Simulation summary

Crystal  Symmetry  System  Functional  Result  experimental value
K2TeI2Cl4  I4/m  -  r2SCAN+rVV10  average K Bader charge 0.87 e; average Te Bader charge 1.54 e; average I Bader charge -0.41 e; average Cl Bader charge -0.62 e  -
monoclinic Ba2CuTi2F14  No. 15  -  r2SCAN+U  computed energy gap 3.61 eV  -
triclinic LaO2  No. 2  -  r2SCAN  depth of the other spin channel's band edge below the valence band maximum 0.16 eV; absolute difference between majority- and minority-spin CBM energies 3.50 eV  -
monoclinic EuGd2BeO5  No. 14  -  r2SCAN  C11 313 GPa; C12 122 GPa; C13 110 GPa; C22 227 GPa; C23 74.0 GPa; C33 244 GPa  -
rhombohedral Li5CuAl2  No. 160  spin-orbit: if heavy  r2SCAN with the coupling to phonons  γ (r2SCAN, with SOC correction if any) 10.28 mJ/(mol K²)  -
monoclinic Ca6SeTeS4  No. 5  -  BLYP  computed energy gap 2.06 eV  -
monoclinic Cs2Au3H6  No. 12  -  r2SCAN  unscreened free-electron (Drude) plasma energy 2.32 eV; smallest principal Drude plasma energy ħω_p 0.25 eV; ħω of the lowest plasmon 1.47 eV; threshold photon energy ħω_ib for interband absorption 1.54 eV; spectral width of the transmission window above the plasmon 0.06 eV; solar absorptance of an opaque sample 76 %  -
orthorhombic Y4Ni2C5  No. 25  -  r2SCAN  absorptive part of the interband relative permittivity at 3 eV 8.9; absorptive part of the interband relative permittivity at 5 eV 5.3  -
(101) tetragonal Tl3BiCl6 surface  No. 84  half a plane of Tl termination above Cl and Tl, from the bulk band edges  HSE06  surface ionization potential 6.71 eV  -
tetragonal CaTe2  No. 140  mobile electrons  HSE06 + SOC  maximum power factor divided by relaxation time at 300 K 64 ×10¹⁰ W/(m K² s); maximum power factor divided by relaxation time at 600 K 150 ×10¹⁰ W/(m K² s); maximum power factor divided by relaxation time at 900 K 200 ×10¹⁰ W/(m K² s)  -
Fe7SnN2  P4/mmm  (100) surface, ending in Fe3Sn over Fe4N2  r2SCAN  work function Φ 4.55 eV  -
rhombohedral Cs2Mg3ScF12  No. 166  -  r2SCAN  mean Bader basin volume V_Bader of Cs 38.5 Å^3; mean Bader basin volume V_Bader of Mg 4.4 Å^3; mean Bader basin volume V_Bader of Sc 8.0 Å^3; mean Bader basin volume V_Bader of F 15.6 Å^3  -
monoclinic CuZr2O5  No. 9  -  r2SCAN  formation energy from the elements -2.94 eV/atom  -
rhombohedral Zr3Co8Zn  No. 160  -  r2SCAN  mass per unit volume 8.33 g/cm3  -
Co2PdNi2  I4/mmm  (101) surface, 10.0 Å film  PBEsol+DMFT  highest long-lived on-site d-electron moment in the paramagnetic (PM) phase 1.753 μ_B; largest instantaneous d-shell magnetic moment 1.929 μ_B  -
monoclinic MgSiAsP  No. 9  Si_Mg  r2SCAN with HSE06 band edges  (2+/+) thermodynamic transition level above the valence band edge 1.22 eV; (2+/+) thermodynamic transition level below the conduction band edge 0.64 eV; (+/0) thermodynamic transition level above the valence band edge 1.53 eV; (+/0) thermodynamic transition level below the conduction band edge 0.33 eV  -
orthorhombic perovskite sodium tantalate  No. 62  -  r2SCAN  electron DOS mass mde 1.3 m_0; effective density of states in the conduction band at 300 K 3.6e+19 per cm³; E_CB2 − E_CB1 0.00 eV; hole effective mass mp* 4.6 m_0; DOS effective mass m*_DOS (holes) 11 m_0; effective DOS Nv (T = 300 K) 8.9e+20 per cm³  -
orthorhombic Pd3Cd2In  No. 65  -  r2SCAN  absorptive part of the interband relative permittivity at 0.5 eV 44; absorptive part of the interband relative permittivity at 0.75 eV 12; absorptive part of the interband relative permittivity at 1 eV 5.3; absorptive part of the interband relative permittivity at 1.25 eV 3.0; absorptive part of the interband relative permittivity at 1.5 eV 2.1; absorptive part of the interband relative permittivity at 2 eV 4.0  -
GeO2  Pna21  -  PBEsol  min. optical phonon freq. at Γ (imag. as negative) 85.05 cm⁻¹  -
rhombohedral HfTeCl2  No. 160  -  PBEsol  electron effective mass 0.57 m_0  -
(10-10) hexagonal Ca3Pd2In3Ge surface  No. 189  6.6 Å film  HSE12s  computed energy gap 0.00 eV  -
3R-molybdenum diselenide  No. 160  -  r2SCAN+rVV10  axial thermal expansivity (1/a)(da/dT) at 300 K 6.9 ppm/°C; thermal expansion coefficient along the b axis at 300 K 6.9 ppm/°C; axial thermal expansivity αc at 300 K 10.4 ppm/°C  MoSe2 (P63/mmc): linear thermal expansion coefficient 7.2 10⁻⁶/K (in the basal plane, 293 to 1073 K, X-ray diffraction)
monoclinic Ca2Ge3O8  No. 12  mobile electrons  HSE06 + SOC  S at carrier concentration 1e+18 cm⁻³ and T = 600 K -463 uV/K; S at carrier concentration 1e+19 cm⁻³ and T = 600 K -269 uV/K; S at carrier concentration 1e+20 cm⁻³ and T = 600 K -103 uV/K  -
monoclinic TlCoCrCl6  No. 5  -  r2SCAN+U+rVV10  computed smallest direct gap 2.57 eV; computed SOC-corrected band gap 2.13 eV  -